Calculated properties

| crystal | symmetry | system | theory | result | experiment |
|---|---|---|---|---|---|
| LaPt | Cmcm, #63 | - | r²SCAN | V/N 25 Å3/atom | - |
| Hf3Te2 | I4/mmm | - | GGA-PBEsol | ξ$_{clean}$ 3924 nm; electron–phonon coupling constant times mean square phonon energy 43 meV²; λ$_{L}$ (clean limit) 77 nm; electron-phonon-coupling-weighted log-average phonon energy 8.4 meV | - |
| T′-Nd$_{2}$CuO$_{4}$ | - | (100) facet, 3.9 Å thin film | GGA-PBE | avg. NN distance r$_{NN}$ 2.095 Å; vertical distance between the film's topmost and bottommost nuclei 2.131 Å; minimum atomic pair distance r$_{min}$ 1.978 Å | - |
| beta-cristobalite-type GeO$_{2}$ | I$\bar{4}$2d, #122 | - | PET-MAD-S 1.6 (machine-learned potential) | direction-averaged lattice contribution to the thermal conductivity at 300 K 14.65 W/mK; in-plane (⊥ c) lattice thermal conductivity at 300 K 16.34 W/mK; κ$_{L}$ along the c axis at 300 K 11.28 W/mK; average lattice thermal conductivity of the isotopically pure crystal at 300 K 14.92 W/mK | GeO2 (P42/mnm): thermal conductivity = 52.9 W/(m K) (film, 1100 nm, along c, 300 K, time-domain thermoreflectance) |